Computed values

With r²SCAN, we obtain for tetragonal Ba10CuRu4O20 in I4/m a volume of 15.5 Å³ per atom.
With r²SCAN+rVV10, we obtain for ZnPtS2 in P-4m2 a volume of 18.8 Å³ per atom.
Calculations on cubic Fe3Ge in Pm-3n with r²SCAN yield a volume of 12.4 Å³ per atom. Experimentally, Fe3Ge (P63/mmc) has a volume of 12.21 Å³/atom (diffraction).
With r²SCAN, we obtain for CdZnS2 in R3m a volume of 22.4 Å³ per atom.
Calculations on orthorhombic MgFeGaO4 in Imma with r²SCAN yield a volume of 10.6 Å³ per atom.
Calculations on tetragonal GaPSe4 in P-42c (at 1 GPa) with PBEsol+D3(BJ) (remark: doubtful: it relaxed to a cell whose proportions differ from the given one's by over 8%) yield a volume of 24.1 Å³ per atom.
Calculations on orthorhombic ordered FeSn0.5Ge0.5 in Immm with AM05 yield a volume of 13.2 Å³ per atom.
Calculations on orthorhombic Ta3Nb2Bi in Cmmm with mBEEF yield a volume of 18.4 Å³ per atom.
Calculations on orthorhombic MgSiAs2 in Pna21 with r²SCAN-L yield a volume of 23.4 Å³ per atom.
With EAM (force field), we obtain for tetragonal W8Pt in I4/mmm (at 16 GPa) a volume of 15.2 Å³ per atom.
With r²SCAN, we obtain for trigonal Sc2MgHf2 in P-3m1 a volume of 23.5 Å³ per atom.
Calculations on Mg4Bi2AsPO12 in Amm2 with SevenNet-l3i5 (machine-learned potential) yield a volume of 13.2 Å³ per atom.
Calculations on rhombohedral LiY6Mg22 in R3m with r²SCAN yield a volume of 24.7 Å³ per atom.
Calculations on rhombohedral TiNb2WC4 in R3m with r²SCAN yield a volume of 10.7 Å³ per atom.
With r²SCAN, we obtain for hexagonal Ca5(PO4)3F in P63/m a volume of 12.4 Å³ per atom. In experiments on it, the volume is 12.51 Å³/atom (diffraction).
With AM05, we obtain for cubic MoPt3 in Pm-3m (-0.75% (001) biaxial strain) a volume of 14.8 Å³ per atom.
Calculations on orthorhombic PtGe2 in Pnnm (-1% (001) biaxial strain) with HSE06 yield a volume of 17.4 Å³ per atom. Experimentally, unstrained PtGe2 (Pnnm) has a volume of 17.39 Å³/atom (diffraction).
With r²SCAN, we obtain for RbHgIrF6 in P312 a volume of 19.2 Å³ per atom.
With r²SCAN, we obtain for a chemically disordered alloy of Cu2Zn0.75Fe0.25GeSe4 in I-42m a volume of 21.7 Å³ per atom.
With r²SCAN+SOC, we obtain for orthorhombic TiRh5 in Cmmm (+2% axial strain in the [001] direction) a volume of 14.0 Å³ per atom.
With r²SCAN, we obtain for tetragonal Ra2Cu2CmNbO8 in P4/mmm a volume of 13.9 Å³ per atom.
Calculations on monoclinic SrMn6O12 in C2/m with r²SCAN+U yield a volume of 10.9 Å³ per atom.
Calculations on LuWO4 in P2/c (at 15 GPa) with HSEsol yield a volume of 10.7 Å³ per atom.
With PET-OMAD-S (machine-learned potential), we obtain for monoclinic Ru2CuAl6 in C2/m (at 10 GPa) a volume of 13.0 Å³ per atom.
With PBEsol, we obtain for Ga2Ge2O7 in C2/c a volume of 12.1 Å³ per atom.
Calculations on monoclinic V4CrMo4 in C2/m with vdW-DF2 yield a volume of 15.1 Å³ per atom.
With PBEsol, we obtain for tetragonal ordered ZnS0.2Te0.8 in I-4 a volume of 25.9 Å³ per atom.
With r²SCAN, we obtain for cubic Y2NiRu in Fm-3m a volume of 19.5 Å³ per atom.
With r²SCAN+D3(BJ), we obtain for 1T-PdS2 a volume of 17.3 Å³ per atom. As measured, PdS2 (Pbca) has a volume of 18.99 Å³/atom (diffraction).
With r²SCAN, we obtain for Th6Mn23-type Zr6Fe23 in Fm-3m a volume of 14.0 Å³ per atom. Measurements on it find a volume of 13.77 Å³/atom (diffraction).
Calculations on trigonal BaCu2GeS4 in P3121 (-0.8% (0001) biaxial strain) with MACE-MPA-0 (machine-learned potential) yield a volume of 22.1 Å³ per atom. As measured, unstrained BaCu2GeS4 (P31) has a volume of 21.65 Å³/atom (diffraction).
Calculations on monoclinic ordered RhSn0.75Si0.25 in Pm with r²SCAN yield a volume of 17.6 Å³ per atom.